Computed values

1. TaTi2LuO8 [I-4m2, tetragonal]: HSE06 theoretical smallest direct gap 4.343 eV
2. silver aluminium diselenide [P-4m2, tetragonal], biaxial ε∥ = +3%, (001) plane: HSEsol theoretical smallest direct gap 1.543 eV, median of the energy distribution of optical transitions 6.243 eV; vs measured: unstrained AgAlSe2 (chalcopyrite, I-42d): band gap 2.55 eV
3. CBr2Se4 [Pna21], -0.75% uniaxial strain along [010]: DSH theoretical smallest direct gap 3.085 eV
4. Zn7S3Te4 [Imm2, orthorhombic]: DD-r2SCANH theoretical smallest direct gap 1.743 eV
5. C18H14O2Se2 [P-1]: GW (G0W0@HSE06) theoretical smallest direct gap 2.581 eV
6. Zn2MgO3(1 1 0) slab [C2221, orthorhombic], 12.9 Å slab: HISS theoretical smallest direct gap 3.873 eV; vs measured: Zn2MgO3 (alloy, P63mc): band gap 3.99 eV (film, optical transmission)
7. WCa2SeO8 [P2/c, monoclinic], uniaxial [100] strain of +0.75%: r2SCAN+rVV10 theoretical smallest direct gap 4.590 eV
8. Mg2SeTe [I-42d, tetragonal], biaxial ε∥ = +1.5%, (100) plane: GW (G0W0@r2SCAN) theoretical smallest direct gap 3.938 eV
9. Pb6SiO8 [F-43m]: B3LYP theoretical smallest direct gap 3.872 eV
10. AlGa2InSe6(0 0 1) slab [C2/c, monoclinic], 13.0 Å slab: PBEsol theoretical smallest direct gap 1.007 eV
11. strontium tungsten oxide [I41/a, tetragonal], in the BaWO4 lattice: DD-PBE0 theoretical smallest direct gap 7.591 eV
12. In4Se3S [Cm, monoclinic]: BEEF-vdW theoretical smallest direct gap 0.589 eV
13. K2HSeI [P21/m, monoclinic]: HISS theoretical smallest direct gap 4.543 eV
14. caesium iodate [R3m, rhombohedral]: GW (G0W0@PBE) theoretical smallest direct gap 5.034 eV; vs measured: band gap 4.2 eV (powder)
15. GaInB2P4 [Amm2, orthorhombic]: HSE06 (remark: doubtful) theoretical smallest direct gap 1.103 eV
16. Li2NaCs2Br5 [P1, triclinic], uniaxial ε_[100] = +3%, ε⊥ = 0: PBEsol+D3 theoretical smallest direct gap 4.161 eV
17. CdKSbCl6 [P312, trigonal], biaxial ε∥ = -1%, (0001) plane: HISS+SOC theoretical smallest direct gap 4.393 eV, total energy per atom referenced to zero strain 0.700 meV per atom, average in-plane stress (tensile positive) -0.354 GPa
18. C2H6Cl5SeTa [Cmc21, orthorhombic], 2 GPa: revM11 theoretical smallest direct gap 8.514 eV
19. dicalcium stannate [Pbam, orthorhombic]: LDA theoretical smallest direct gap 2.868 eV; vs measured: band gap 5.05 eV
20. ZnHgMg2Te4 [Pmm2, orthorhombic]: HSE06 theoretical smallest direct gap 1.797 eV
21. Ta2SrBa3O9 [P-3m1, trigonal]: HSE06 theoretical smallest direct gap 5.026 eV
22. zinc telluride [P42/mnm, tetragonal]: rev-vdW-DF2 theoretical smallest direct gap 1.183 eV; vs measured: ZnTe (cubic, F-43m): band gap 2.26 eV (300 K)
23. TiZrHfS6 [Cm, monoclinic]: r2SCAN+D3(BJ) theoretical smallest direct gap 0.737 eV
24. BeNaAs [P-6m2, hexagonal]: r2SCAN theoretical smallest direct gap 1.788 eV